{"formula": "BeAs", "sg": "#129", "xc": "r²SCAN+rVV10, for the best-conducting or the mean polarisation", "lowest plasmon excitation energy (polarization-averaged or polarized along the best-conducting direction) [eV]": 3.38}
{"formula": "δ-TiH2", "sg": "Fm-3m", "case": "-4.5% biaxial strain in the (001) plane, other dimensions held", "xc": "MACE-MPA-0 (machine-learned potential)", "ΔE vs. the undeformed cell [meV/atom]": 38.77, "mean in-plane normal stress in the tension-positive convention [GPa]": -22.36}
{"formula": "Ca2BiI", "sg": "#166", "xc": "r²SCAN+rVV10", "formation energy [eV per atom]": -1.36}
{"formula": "KIrTe2S6", "sg": "#147", "xc": "r2SCAN meta-GGA", "net magnetization [μ_B/atom]": 0.00}
{"formula": "NiTe", "sg": "#194", "case": "with the lattice vectors of PdTe", "xc": "DFT (PBE)", "lowest zone-centre optic mode frequency (negative when imaginary) [cm^-1]": 71.13}
{"formula": "CdZnSe2", "sg": "#160", "xc": "optB86b-vdW", "V/N [Å³ per atom]": 25.9}
{"formula": "BiSbO3", "sg": "#11", "xc": "r2SCAN meta-GGA", "optical dielectric constant": 5.26}
{"formula": "zinc-blende GaP", "sg": "F-43m", "case": "on the lattice of AlP", "xc": "PW91", "calculated E_gap [eV]": 1.61, "measured": "unstrained GaP (cubic, F-43m): band gap 2.26 eV (300 K)"}
{"formula": "Li2TbTl", "sg": "#225", "case": "temperature: 300, doping: 20", "xc": "a constant relaxation time in PBEsol with spin-orbit coupling", "thermopower at room temperature for electron doping of 10²⁰ cm⁻³ within the constant scattering time approximation [uV/K]": -20, "S (p-type, 10²⁰ cm⁻³, 300 K, constant τ) [uV/K]": -19}
{"formula": "MgCdAs4", "sg": "#22", "xc": "r2SCAN meta-GGA", "volumetric mass density [g/cm^3]": 4.86, "decomposition energy ΔEd (compound minus competing phases) [meV/atom]": 25, "atomization energy per atom [eV per atom]": 2.66}
{"formula": "TiTaWAl5", "sg": "P4/mmm", "xc": "DFT (PBEsol)", "elastic constant C33 [GPa]": 204.3, "elastic constant C44 [GPa]": 94.53, "Poisson's ratio (Voigt–Reuss–Hill average)": 0.304}
{"formula": "Cd2SnSe4", "sg": "P2221", "xc": "r²SCAN+rVV10", "volumetric mass density [g/cm^3]": 5.36, "decomposition energy ΔEd (compound minus competing phases) [meV/atom]": 30, "atomization energy per atom [eV per atom]": 2.99}
{"formula": "KInTe2", "sg": "#140", "xc": "r²SCAN+rVV10", "V/N [Å³ per atom]": 33.9, "measured": "volume 33.78 Å³/atom (296 K, diffraction)"}
{"formula": "NaI", "sg": "Fm-3m", "case": "at 1.5 GPa", "xc": "DFT (PBEsol)", "harmonic mean of the directional hole effective masses [m_0]": 0.673, "modulus of rigidity (Hill average) [GPa]": 11.46, "modulus of elasticity (Hill average) [GPa]": 29.76, "elastic constant C11 [GPa]": 53.37, "elastic constant C12 [GPa]": 10.14, "measured": "NaI (Fm-3m) at ambient pressure: shear modulus 8.5 GPa (polycrystal, 298 K), Young's modulus 22 GPa; NaI (NaCl structure, Fm-3m) at ambient pressure: C11 30.25 GPa (single crystal, 298 K, adiabatic, ultrasonic); NaI (NaCl type, Fm-3m) at ambient pressure: C12 9.15 GPa (single crystal, 298 K)"}
{"formula": "ZrTiO4", "sg": "#119", "xc": "HSE06 hybrid DFT", "calculated minimum direct band gap [eV]": 4.000, "measured": "ZrTiO4 (alloy, Pbcn): band gap 3.65 eV (diffuse reflectance at room temperature)"}
{"formula": "Ac2O3", "sg": "P-3m1", "xc": "HSE06 hybrid DFT", "calculated smallest direct band-gap energy Eg,dir [eV]": 5.24, "volumetric mass density [g/cm^3]": 9.16, "decomposition energy ΔEd (compound minus competing phases) [meV/atom]": 9, "measured": "density 9.19 g/cm³ (hexagonal, 293 K)"}
{"formula": "D019 V3Sn", "xc": "DFT (PBE)", "volumetric mass density [g/cm^3]": 7.21, "decomposition energy ΔEd (compound minus competing phases) [meV/atom]": 43, "atomization energy per atom [eV per atom]": 4.85, "total density of states (TDOS) at EF [per eV per atom]": 1.37}
{"formula": "NaAlS2", "sg": "#9", "xc": "r2SCAN meta-GGA", "optical dielectric constant": 3.90}
{"formula": "rhombohedral BaTiO3", "xc": "r²SCAN+rVV10", "formation energy [eV per atom]": -3.49, "measured": "BaTiO3 (P4mm): formation enthalpy -1659.8 kJ/mol, or -3.4405 eV/atom (298 K)"}
{"formula": "InGaSe2", "sg": "#160", "case": "2D sheet, 3 monolayers", "xc": "PET-MAD-S 1.6+D3(BJ) (machine-learned potential)", "cleaving energy [J m⁻²]": 0.29}
{"formula": "NpB2", "sg": "#191", "xc": "DFT (PBEsol)", "energy to promote an f electron to empty band states (Hubbard-I limit) [eV]": 4.7}
{"formula": "TlAgTe", "sg": "Pnma", "xc": "DFT (PBE)", "volumetric mass density [g/cm^3]": 8.38, "decomposition energy ΔEd (compound minus competing phases) [meV/atom]": -13, "atomization energy per atom [eV per atom]": 2.53}
{"formula": "Zr3TiO6Se2", "sg": "#6", "xc": "DFT-LDA", "calculated minimum direct band gap [eV]": 0.959}
{"formula": "hexagonal GaS", "xc": "HSE06 hybrid DFT", "calculated E_gap [eV]": 2.33, "measured": "band gap 2.5 eV"}